Calculated properties

Cs2RbNp3O12 [R-3m] was studied in DFT-r2SCAN, where its main component Vzz of the EFG tensor at Cs equals -2.50 ×10²¹ V/m², its η of the EFG at Cs equals 0.00, its Cs NQCC (absolute value) equals 0.208 MHz, its position of the highest-frequency peak in the cesium NQR spectrum equals 0.045 MHz, its main component Vzz of the EFG tensor at Rb equals 1.03 ×10²¹ V/m² and its η of the EFG at Rb equals 0.00.
HfTa2 [P-62m] was studied in DFT-PBEsol, where its calculated Eg equals 0.00 eV.
Within DFT-HSE06, O on F's site in Ca5(BO3)3F [Cm] (remark: further charges may be stable) is found to have an E(0/1-) - E_VBM of 1.13 eV and an E_CBM - E(0/1-) of 4.91 eV.
Within r2SCAN+U, NaV(SO4)2 [C2/m] is found to have a per-atom electron population of the occupied V(3d) states of 3.1, a DOS-weighted average of E − E_VBM over occupied V 3d states of -2.29 eV, a per-atom electron population of the occupied S(3p) states of 1.2, a DOS-weighted average of E − E_VBM over occupied S 3p states of -7.52 eV, a per-atom electron population of the occupied O(2p) states of 4.9 and a DOS-weighted average of E − E_VBM over occupied O 2p states of -4.28 eV.
Within HSE06+D3, ScSbTe3 [P3m1] is found to have a ΔHf of -0.76 eV/atom.
LaAlO3 (lanthanum aluminum oxide) [Imma] was studied in DFT-HSE06, where its calculated Eg equals 5.13 eV. Measurements on LaAlO3 (R-3c) find a band gap of 5.6 eV (single crystal, optical measurement).
RbCeCuSe3 [Cmcm] was studied in r2SCAN+rVV10, where its ΔHf equals -1.47 eV/atom.
Within DFT-r2SCAN, Cs2Ru(NO)(C2O4)Cl3 [P-1] is found to have an electron effective mass m* of 11.00 mₑ.